crystal, symmetry, case, measured, method, remark, result
orthorhombic BaSrIr2Ge6, Amm2, -, -, HSE06, -, density of states within about 0.2 eV of the Fermi level 0.309 states/eV per atom
cubic RhCu7, Fm-3m, -, -, r²SCAN, -, density of states within about 0.2 eV of the Fermi level 0.435 states/eV per atom
tetragonal TaNi2Si2, I4/mmm, -, -, HSE06, -, density of states within about 0.2 eV of the Fermi level 0.262 states/eV per atom
rhombohedral CaAg2Ga, R-3m, "(10-10) surface, t_film = 3.9 Å", -, LDA, -, density of states within about 0.2 eV of the Fermi level 0.506 states/eV per atom
monoclinic ZrTiTe4, P2/m, "(100) biaxial strain, ε∥ = +2.4%, ε⊥ = 0", -, LDA+SOC, -, density of states within about 0.2 eV of the Fermi level 0.444 states/eV per atom
Pd2PtAl, P4/mmm, -, -, LDA, -, density of states within about 0.2 eV of the Fermi level 0.463 states/eV per atom; mean Fermi velocity 6.394 10⁵ m/s; shear modulus (Hill average) 70.80 GPa; Young's modulus (Hill average) 192.4 GPa; elastic constant C11 318.3 GPa; elastic constant C12 153.8 GPa
tetragonal Nb4Ru5Zn, P4/mmm, -, -, vdW-DF3-opt2, -, density of states within about 0.2 eV of the Fermi level 1.036 states/eV per atom
monoclinic TiSn2Se6, C2/m, using the ZrSn2Se6 cell parameters, -, optB88-vdW, -, density of states within about 0.2 eV of the Fermi level 0.326 states/eV per atom
tetragonal SrYIn4, I-4m2, -, -, r2SCAN+SOC, -, density of states within about 0.2 eV of the Fermi level 0.556 states/eV per atom
tetragonal TmMn2Ge2, I4/mmm, -, "ordered moment = 6.63 μB (polycrystal, for Tm, 2 K, neutron powder diffraction)", HSE06, -, density of states within about 0.2 eV of the Fermi level 0.240 states/eV per atom; spin polarisation near the Fermi level -31.36 %; largest spin moment on one atom 4.045 μB
cubic Ti3Rh, Pm-3n, using the Ti3Au cell parameters, -, r²SCAN, -, density of states within about 0.2 eV of the Fermi level 1.444 states/eV per atom
cubic Au2CuSn, Fm-3m, -, -, LAK, -, density of states within about 0.2 eV of the Fermi level 0.256 states/eV per atom; mean Fermi velocity 9.423 10⁵ m/s
WCr, Imma, "(001) surface, 12.8 Å film", -, PBEsol, -, density of states within about 0.2 eV of the Fermi level 0.825 states/eV per atom
Pb5Bi2OSe, P4/mmm, -, -, LDA, -, density of states within about 0.2 eV of the Fermi level 0.238 states/eV per atom
cubic MgV3N, Pm-3m, using the MgTi3N cell parameters, -, r2SCAN+SOC, -, "density of states within about 0.2 eV of the Fermi level 0.736 states/eV per atom; largest spin moment on one atom 1.326 μB; largest orbital moment on one atom, in size 0.031 μB"
trigonal NbMoS3Se, P3m1, -0.75% [11-20] uniaxial strain, -, rev-vdW-DF2, -, "density of states within about 0.2 eV of the Fermi level 0.499 states/eV per atom; energy relative to the unstrained cell 0.555 meV/atom; uniaxial stress, positive in tension -1.273 GPa"
monoclinic Au2Al, C2/m, -, -, SG4, doubtful: it relaxed to a cell whose proportions differ from the given one's by over 8%, density of states within about 0.2 eV of the Fermi level 0.250 states/eV per atom
tetragonal Au2Cu2SnIn, I4mm, -, -, HSE06, -, density of states within about 0.2 eV of the Fermi level 0.238 states/eV per atom
trigonal NiAgPd2In2, P3m1, using the NiAgCu2In2 cell parameters, -, LDA, -, density of states within about 0.2 eV of the Fermi level 0.426 states/eV per atom
cubic MgY3O, Pm-3m, -, -, HSE06, -, density of states within about 0.2 eV of the Fermi level 0.379 states/eV per atom
rhombohedral CaIrGaAl, R3m, -, -, r2SCAN+rVV10, -, density of states within about 0.2 eV of the Fermi level 0.357 states/eV per atom; mean Fermi velocity 5.988 10⁵ m/s
tetragonal MnNiN2, I-42d, -, -, rSCAN, -, density of states within about 0.2 eV of the Fermi level 0.728 states/eV per atom
ZrNi2Si2, I4/mmm, -, -, LDA (VWN), -, density of states within about 0.2 eV of the Fermi level 0.585 states/eV per atom
tetragonal Pt3Pd4Cu, I4/mmm, at 15 GPa, -, PBEsol, -, density of states within about 0.2 eV of the Fermi level 1.285 states/eV per atom
rhombohedral Ni3Te4, R-3m, at 20 GPa, -, optB88-vdW, -, density of states within about 0.2 eV of the Fermi level 0.609 states/eV per atom
cubic NbNiCo4, F-43m, using the NbIrCo4 cell parameters, -, LDA (VWN), -, density of states within about 0.2 eV of the Fermi level 1.838 states/eV per atom; spin polarisation near the Fermi level -67.48 %; largest spin moment on one atom 1.115 μB
SnSe, P63/mmc, -, -, WC, -, density of states within about 0.2 eV of the Fermi level 0.211 states/eV per atom; mean Fermi velocity 6.782 10⁵ m/s
Au2Sn, I4/mmm, -, -, r²SCAN, -, density of states within about 0.2 eV of the Fermi level 0.284 states/eV per atom; mean Fermi velocity 11.21 10⁵ m/s; shear modulus (Hill average) 19.27 GPa; Young's modulus (Hill average) 54.20 GPa; elastic constant C11 100.0 GPa; elastic constant C12 78.80 GPa
B2 rhodium aluminide, Pm-3m, -, -, r²SCAN, -, density of states within about 0.2 eV of the Fermi level 0.250 states/eV per atom; mean Fermi velocity 5.479 10⁵ m/s
orthorhombic V5Ru, Cmmm, -, -, TPSS, -, density of states within about 0.2 eV of the Fermi level 0.982 states/eV per atom
PbHgSTe, I-4m2, -, -, optB86b-vdW, -, density of states within about 0.2 eV of the Fermi level 0.320 states/eV per atom
cubic TaW2, Fd-3m, -, -, HSE06, -, density of states within about 0.2 eV of the Fermi level 0.529 states/eV per atom